Computed values

formula	symmetry	case	theory	remark	result	measured
Rh3In4	R-3m	-	PBEsol	-	reflectance at 589 nm 53.74 %; refractive index at 589 nm 2.083; extinction coefficient at 589 nm 2.917; refractive index at 193 nm 1.736; extinction coefficient at 193 nm 2.210	-
BaCu3Rh4O12	Im-3	-	r2SCAN	-	volume 10.4 Å³ per atom	-
tetragonal Ca1 Mo2 O8 Tb1	I-4, tetragonal	-	r2SCAN+U	4f levels left out	energy above hull 28 meV/atom; density 5.66 g/cm³; net moment without 4f moments 0.00 μB per formula unit	-
ScVO4	Cmcm	electrons	r2SCAN + SOC	-	Seebeck coefficient at 300 K (doping 1e+18 per cm³) -527 μV/K; Seebeck coefficient at 300 K (doping 1e+19 per cm³) -331 μV/K; Seebeck coefficient at 300 K (doping 1e+20 per cm³) -151 μV/K; Seebeck coefficient at 300 K (doping 1e+21 per cm³) -58 μV/K	-
Hf3Fe2Si3	Cmcm	-	r2SCAN	-	largest spin moment within a sphere 1.86 μB; best other order less best altermagnet -33 meV per magnetic atom	-
orthorhombic Ca1 Sc2 Te4	Cmcm, orthorhombic	-	r2SCAN+rVV10	-	electron density of states mass 0.69 m_e; effective density of conduction states at 300 K 1.4e+19 per cm³; distance to the next conduction band 0.06 eV; hole mass 0.44 m_e; hole density of states mass 0.46 m_e; effective density of valence states at 300 K 7.9e+18 per cm³	-
monoclinic Mg2 Se3 Sn2 Te1	Cm, monoclinic	-	r2SCAN+SOC	-	volume 25.8 Å³ per atom	-
triclinic C13H16F3NO	P-1, triclinic	-	r2SCAN+rVV10 shifted to the HSE06 gap	-	refractive index at long wavelengths 1.62; electronic permittivity 2.64; refractive index at 589 nm 1.65; birefringence at long wavelengths 0.193; birefringence at 589 nm 0.220; Abbe number 31	-
cubic Ca1 Pd3 S4	Pm-3n, cubic	-	r2SCAN	metallic, and in good metals electrons carry most of the heat	bulk over shear modulus 3.09; longitudinal sound speed 5.27 km/s; transverse sound speed 2.51 km/s; mean sound speed 2.82 km/s; Debye temperature 317 K; minimum lattice thermal conductivity 0.82 W/(m K)	-
tetragonal Ge2 O1 Sc2 Sr2	I4/mmm, tetragonal	-	r2SCAN	-	field gradient Vzz (Sr) 1.91 ×10²¹ V/m²; field gradient's asymmetry (Sr) 0.00; quadrupole coupling size (Sr) 14.1 MHz; highest NQR line (Sr) 2.35 MHz; field gradient Vzz (Sc) -1.89 ×10²¹ V/m²; field gradient's asymmetry (Sc) 0.64	-
LaYPdGa	Amm2	-	r2SCAN	-	elastic constant (C44) 22.3 GPa; elastic constant (C55) 26.1 GPa; elastic constant (C66) 34.3 GPa	-
hexagonal Cu1 In3 Ir2 La3	P-62m, hexagonal	-	r2SCAN	-	electrons per atom (filled shells, La 5d) 2.2; band centre from the Fermi level (filled shells, La 5d) -2.48 eV; electrons per atom (filled shells, La 4f) 0.2; band centre from the Fermi level (filled shells, La 4f) -1.65 eV; electrons per atom (filled shells, Ir 5d) 8.1; band centre from the Fermi level (filled shells, Ir 5d) -2.22 eV	-
monoclinic Ag2 Mo3 O10	C2/m, monoclinic	-	r2SCAN	-	energy above hull 128 meV/atom; cohesive energy 5.00 eV/atom; density 4.76 g/cm³	-
triclinic Cs1 H1 O7 S2	P-1, triclinic	-	r2SCAN+rVV10	-	energy of formation -1.56 eV per atom	-
tetragonal Pd9 Rh1 Ti2	P4/mmm, tetragonal	-	r2SCAN + SOC	-	orbital moments (spins along a, Rh) 0.194 μB	-
NbSiO4	I41/amd	-	r2SCAN	-	mean electron mass 3.00 electron masses	-
NH4Fe(HPO3)2	P63mc	-	r2SCAN+U+rVV10	-	field gradient Vzz (N) -0.126 ×10²¹ V/m²; field gradient's asymmetry (N) 0.00; quadrupole coupling size (N) 0.062 MHz; highest NQR line (N) 0.047 MHz; field gradient Vzz (Fe) 1.70 ×10²¹ V/m²; field gradient's asymmetry (Fe) 0.00	-
tetragonal Ag1 Al1 S4 Si1	I-4, tetragonal	-	r2SCAN	-	calculated band gap 3.36 eV	-
monoclinic Cd2 Fe2 S10 Zn5	P2_1, monoclinic	transition: Curie	r2SCAN+rVV10 fit to orders	-	mean-field Curie temperature by the fit to orders 1599 K; Curie-Weiss temperature by the fit to orders -2389 K	-
rhombohedral Al1 As5 Ga1 In3	R3m, rhombohedral	-	PBEsol	-	energy of formation -0.24 eV per atom	-
full-Heusler Co2FeSi	-	ε_[001] = -2.4%, uniaxial	LAK	-	density of states within about 0.2 eV of the Fermi level 0.143 states/eV per atom; spin polarisation near the Fermi level 93.24 %; largest spin moment on one atom 3.121 μB	unstrained Co2FeSi (L2_1 full Heusler, Fm-3m): ordered moment = 2.6 μB (for Fe, 300 K, XMCD at L2)
ScCoGe	P-62m	-	r2SCAN	-	permittivity at 633 nm (ε1) 8.4; permittivity at 633 nm (ε2) 19	-
monoclinic Ce1 Cs2 Pb1 Se4	P2/m, monoclinic	-	r2SCAN+rVV10 shifted to the HSE06 gap	-	calculated onset above band gap 0.33 eV; onset of direct absorption at 10 per μm 1.98 eV; direct absorption at 589 nm 9.8 per μm; efficiency of an ideal solar cell 0.5 μm thick by direct absorption 25.2 %	-
tetragonal Cs1 O4 Ru1 Tl1	I-4, tetragonal	-	r2SCAN+rVV10	-	field gradient Vzz (Cs) 8.61 ×10²¹ V/m²; field gradient's asymmetry (Cs) 0.00; quadrupole coupling size (Cs) 0.714 MHz; highest NQR line (Cs) 0.153 MHz; field gradient Vzz (Tl) 8.89 ×10²¹ V/m²; field gradient's asymmetry (Tl) 0.00	-